Computed values

* Ba2Ga2H9F (space group R3): a learned potential, harmonic, on a structure that the potential relaxed and DFT didn't upper-to-lower edge frequency ratio of the lowest phonon band gap (machine-learning potential, 1 if no gap) 1.48, zero-point energy from a machine-learned potential 131.0 meV atom⁻¹, vibrational contribution to the entropy at T = 298 K (ML potential) 249 J/(mol K)
* rhombohedral Bi: DFT (PBEsol) average linear thermal expansion coefficient at 300 K 9.643 ppm/K, thermodynamic Grüneisen parameter γ_th at 300 K 0.901, Cp (300 K) 25.03 J/(mol K), entropy at 298.15 K 55.72 J/(mol K) [expt.: linear thermal expansion coefficient 13.4 10⁻⁶/K (polycrystal, 298 K, CRC Handbook value), Grüneisen parameter 1.05 (rhombohedral, 293 K), heat capacity 25.9 J/(mol K) (293 K, listed as c_v), standard entropy 13.6 cal/(mol K) (metallic, 298 K)]
* YB12 (space group Fm-3m): PBEsol, quasi-harmonic to first order, at constant pressure, with the electrons' part, if any isobaric heat capacity C_p at 300 K (PBEsol) 170 J/(mol K)
* BSb (space group F-43m): PET-OMAD-S (machine-learned potential) average linear thermal expansion coefficient at 300 K 4.754 ppm/K, thermodynamic Grüneisen parameter γ_th at 300 K 0.806, Cp (300 K) 37.80 J/(mol K), entropy at 298.15 K 43.58 J/(mol K)
* PdCdF6 (space group R-3): DFT (PBEsol) lowest optical phonon frequency at Γ (imaginary shown as negative) 115.4 cm-1, thermodynamic Grüneisen parameter γ_th at 300 K 0.545, Cp (300 K) 167.36 J/(mol K), entropy at 298.15 K 208.24 J/(mol K)
* rock-salt HoAs: PBEsol, quasi-harmonic to first order, at constant pressure, with the electrons' part, if any isobaric heat capacity C_p at 300 K (PBEsol) 48.8 J/(mol K)
* KLuS2 (space group R-3m): PET-OMAD-S (machine-learned potential) lowest optical phonon frequency at Γ (imaginary shown as negative) 92.54 cm-1, average linear thermal expansion coefficient at 300 K 7.424 ppm/K, in-plane (⊥ c) coefficient of linear thermal expansion at 300 K 10.27 ppm/K, linear thermal expansion coefficient parallel to the c axis at 300 K 1.729 ppm/K, thermodynamic Grüneisen parameter γ_th at 300 K 0.583, Cp (300 K) 95.64 J/(mol K)
* RuOsTe4 (space group P2/m): PBEsol, harmonic edge ratio ν_high/ν_low of the lowest-frequency vibrational band gap calculated with PBEsol (1 if no gap opens) 1, zero-point vibrational energy calculated with PBEsol 30.3 meV atom⁻¹, S_vib (298 K, PBEsol) 198.6 J/(mol K), harmonic C_v(298 K) from PBEsol 141.6 J/(mol K)
* RuSe2 (space group Pnnm): DFT (PBEsol) lowest optical phonon frequency at Γ (imaginary shown as negative) 125.8 cm-1, average linear thermal expansion coefficient at 300 K 7.002 ppm/K, thermodynamic Grüneisen parameter γ_th at 300 K 1.483, Cp (300 K) 69.24 J/(mol K), entropy at 298.15 K 81.93 J/(mol K) [expt.: RuSe2 (Pa-3): linear thermal expansion coefficient 8.87 10⁻⁶/K (powder, 298 K, X-ray diffraction); RuSe2 (pyrite type, Pa-3): heat capacity 72.2 J/(mol K) (298 K), standard entropy 81.6 J/(mol K) (298 K)]
* Pb (space group Fm-3m), at a pressure of 4 GPa: PET-OMAD-S (machine-learned potential) average linear thermal expansion coefficient at 300 K 22.86 ppm/K, thermodynamic Grüneisen parameter γ_th at 300 K 2.792, Cp (300 K) 26.20 J/(mol K), entropy at 298.15 K 59.47 J/(mol K) [expt.: Pb (Fm-3m) at ambient pressure: linear thermal expansion coefficient 30 10⁻⁶/K, Grüneisen parameter 2.77 (293 K), heat capacity 26.9 J/(mol K) (at STP); Pb (cubic, Fm-3m) at ambient pressure: standard entropy 64.81 J/(mol K) (298 K)]
* Ni2Si5P7 (space group Imm2): a learned potential, quasi-harmonic to first order, at constant pressure, on a structure that the potential relaxed and DFT didn't heat capacity at constant pressure at 300 K by a learned potential 286 J/(mol K)
* Li2CrO2F (space group P-3m1): harmonic phonons (r2SCAN+U, with PBE+U's Born charges) imaginary soft-mode frequency from r2SCAN with a Hubbard U correction (most negative value, 0 if none) 0 cm-1, maximum phonon frequency (r2SCAN+U) 699 cm-1, average phonon frequency (r2SCAN+U) 376 cm-1, ratio of upper to lower edge of the lowest phonon band gap (r2SCAN+U, 1 if no gap) 1, vibrational zero-point energy at the r2SCAN+U level 69.9 meV atom⁻¹, phonon entropy at 298 K calculated with r²SCAN+U 92.4 J/(mol K)